First-principles data

Rh2P [Fm-3m] by linear response in PBEsol -> λep 0.18
ThTc2Si2 [I4/mmm, no. 139] by linear response in r2SCAN -> λep 0.76
AuTlPb [F-43m, no. 216] by linear response in PBEsol -> λep 0.70
Nb4C3S [P3m1, no. 156] by linear response in PBEsol -> λep 0.64
CrB-type YGe by linear response in PBEsol -> λep 0.27
LiZn2Al [Pmmn] by linear response in PBEsol -> λep 0.25
Nb4BAs3 [R3m, no. 160] by linear response in PBEsol -> λep 0.31
Sc2Zr2MoTc7 [R3m, no. 160] by linear response in r2SCAN -> λep 1.19
Li2PdH3 [Immm, no. 71] by linear response in PBEsol -> λep 0.70
LiYPt2As2 [P63/mmc, no. 194] by linear response in PBEsol -> λep 0.66
Li2CoH4 [I4/mmm, no. 139] by linear response in PBEsol -> λep 0.07
TiRe [Pm-3m, no. 221] by linear response in PBEsol -> λep 0.31
ThAuSi [P-6m2, no. 187] by linear response in PBEsol -> λep 1.26
LaPdSi3 [I4mm, no. 107] by linear response in r2SCAN -> λep 0.41; vs measured: electron–phonon coupling constant = 0.51 (polycrystal, by McMillan's formula, from Tc and Debye temperature)